At the harmonic phonons (r2SCAN+U, with PBEsol+U's Born charges) level, alpha-Fe2O3 shows a lattice vibrational entropy at 298 K from r²SCAN+U harmonic phonons of 85.0 J/(mol K), a r2SCAN+U harmonic constant-volume heat capacity at 298 K of 95.5 J/(mol K), a minimum phonon frequency over cell-doubling q-points calculated with r2SCAN+U (negative values indicate imaginary modes) of 123 1/cm, an upper limit over lower limit of the lowest-frequency gap in the r2SCAN+U phonon spectrum (set to 1 without a gap) of 1, a highest Γ-point phonon frequency without LO-TO splitting (r2SCAN+U) of 661 1/cm and a wavenumber of the largest imaginary mode at the r²SCAN+U level (written as negative, 0 if absent) of 0 1/cm. Measurements on Fe2O3 (R-3c) find a standard entropy of 87.4 J/(mol K) (α, 298 K), a heat capacity of 103.9 J/(mol K) (haematite) and a highest zone-centre phonon of 610 cm⁻¹ (corundum-type alpha, powder, Raman spectroscopy).
According to harmonic phonons (r2SCAN+U, with PBEsol+U's Born charges), Ti4O5 (#87) has a lattice vibrational entropy at 298 K from r²SCAN+U harmonic phonons of 147.6 J/(mol K), a r2SCAN+U harmonic constant-volume heat capacity at 298 K of 172.8 J/(mol K), a minimum phonon frequency over cell-doubling q-points calculated with r2SCAN+U (negative values indicate imaginary modes) of 105 1/cm, an upper limit over lower limit of the lowest-frequency gap in the r2SCAN+U phonon spectrum (set to 1 without a gap) of 1.05, a highest Γ-point phonon frequency without LO-TO splitting (r2SCAN+U) of 581 1/cm and a wavenumber of the largest imaginary mode at the r²SCAN+U level (written as negative, 0 if absent) of 0 1/cm.
At the harmonic phonons (r2SCAN+U, with PBEsol+U's Born charges) level, Mn3Cr2Si3O12 (Ia-3d) shows a lattice vibrational entropy at 298 K from r²SCAN+U harmonic phonons of 316 J/(mol K), a r2SCAN+U harmonic constant-volume heat capacity at 298 K of 344 J/(mol K), a minimum phonon frequency over cell-doubling q-points calculated with r2SCAN+U (negative values indicate imaginary modes) of 75 1/cm, an upper limit over lower limit of the lowest-frequency gap in the r2SCAN+U phonon spectrum (set to 1 without a gap) of 1.26, a highest Γ-point phonon frequency without LO-TO splitting (r2SCAN+U) of 1013 1/cm and a wavenumber of the largest imaginary mode at the r²SCAN+U level (written as negative, 0 if absent) of 0 1/cm.
At the harmonic phonons (r2SCAN+U, with PBEsol+U's Born charges) level, Cu5Ca4O10 (#67) shows a lattice vibrational entropy at 298 K from r²SCAN+U harmonic phonons of 390 J/(mol K), a r2SCAN+U harmonic constant-volume heat capacity at 298 K of 376 J/(mol K), a minimum phonon frequency over cell-doubling q-points calculated with r2SCAN+U (negative values indicate imaginary modes) of 21 1/cm, an upper limit over lower limit of the lowest-frequency gap in the r2SCAN+U phonon spectrum (set to 1 without a gap) of 1.03, a highest Γ-point phonon frequency without LO-TO splitting (r2SCAN+U) of 657 1/cm and a wavenumber of the largest imaginary mode at the r²SCAN+U level (written as negative, 0 if absent) of 0 1/cm.
According to harmonic phonons (r2SCAN+U, with PBEsol+U's Born charges), pseudobrookite-type Ti2CoO5 has a lattice vibrational entropy at 298 K from r²SCAN+U harmonic phonons of 140.0 J/(mol K), a r2SCAN+U harmonic constant-volume heat capacity at 298 K of 149.6 J/(mol K), a minimum phonon frequency over cell-doubling q-points calculated with r2SCAN+U (negative values indicate imaginary modes) of 64 1/cm, an upper limit over lower limit of the lowest-frequency gap in the r2SCAN+U phonon spectrum (set to 1 without a gap) of 1, a highest Γ-point phonon frequency without LO-TO splitting (r2SCAN+U) of 776 1/cm and a wavenumber of the largest imaginary mode at the r²SCAN+U level (written as negative, 0 if absent) of 0 1/cm.
According to harmonic phonons (r2SCAN+U, with PBEsol+U's Born charges), CrLi2O3 (#36) has a lattice vibrational entropy at 298 K from r²SCAN+U harmonic phonons of 96.0 J/(mol K), a r2SCAN+U harmonic constant-volume heat capacity at 298 K of 108.0 J/(mol K), a minimum phonon frequency over cell-doubling q-points calculated with r2SCAN+U (negative values indicate imaginary modes) of 100 1/cm, an upper limit over lower limit of the lowest-frequency gap in the r2SCAN+U phonon spectrum (set to 1 without a gap) of 1.06, a highest Γ-point phonon frequency without LO-TO splitting (r2SCAN+U) of 831 1/cm and a wavenumber of the largest imaginary mode at the r²SCAN+U level (written as negative, 0 if absent) of 0 1/cm.
At the r2SCAN+U, harmonic level, Cd3MnO4 (Cmmm) shows a lattice vibrational entropy at 298 K from r²SCAN+U harmonic phonons of 218.4 J/(mol K), a minimum phonon frequency over cell-doubling q-points calculated with r2SCAN+U (negative values indicate imaginary modes) of 71 1/cm, an upper limit over lower limit of the lowest-frequency gap in the r2SCAN+U phonon spectrum (set to 1 without a gap) of 1, a highest Γ-point phonon frequency without LO-TO splitting (r2SCAN+U) of 486 1/cm, a wavenumber of the largest imaginary mode at the r²SCAN+U level (written as negative, 0 if absent) of 0 1/cm and a lowest q = 0 optical phonon wavenumber at the r2SCAN+U level (negative for an unstable mode) of 97 1/cm.
According to r2SCAN+U, harmonic, TiLi2O3 (#36) has a lattice vibrational entropy at 298 K from r²SCAN+U harmonic phonons of 93.6 J/(mol K), a minimum phonon frequency over cell-doubling q-points calculated with r2SCAN+U (negative values indicate imaginary modes) of 107 1/cm, an upper limit over lower limit of the lowest-frequency gap in the r2SCAN+U phonon spectrum (set to 1 without a gap) of 1, a highest Γ-point phonon frequency without LO-TO splitting (r2SCAN+U) of 822 1/cm, a wavenumber of the largest imaginary mode at the r²SCAN+U level (written as negative, 0 if absent) of 0 1/cm and a lowest q = 0 optical phonon wavenumber at the r2SCAN+U level (negative for an unstable mode) of 158 1/cm. As measured, TiLi2O3 (A) has a standard entropy of 91.76 J/(mol K) (298 K).